K2TiGe3O9 (P-3c1, 90 atoms per cell, diffraction) | experimental | unit cell volume 1230 Å³
CsEuF3 (Pm-3m, Z = 1, powder) | experimental | unit cell volume 109 Å³
BaZrSi3O9 (benitoite structure, P-6c2, Z = 2, X-ray powder diffraction) | experimental | unit cell volume 394 Å³
NiGe (Pnma, Z = 4, powder, X-ray diffraction) | experimental | unit cell volume 109 Å³
UBrN (P4/nmm, 6 atoms per cell) | experimental | unit cell volume 124 Å³
SiP2O7 (P63, 20 atoms per cell, diffraction) | experimental | unit cell volume 230 Å³
CdIn2O4 (spinel, Fd-3m, Z = 8) | experimental | unit cell volume 770 Å³
Ho (A3, P63/mmc, 2 atoms per cell) | experimental | unit cell volume 62 Å³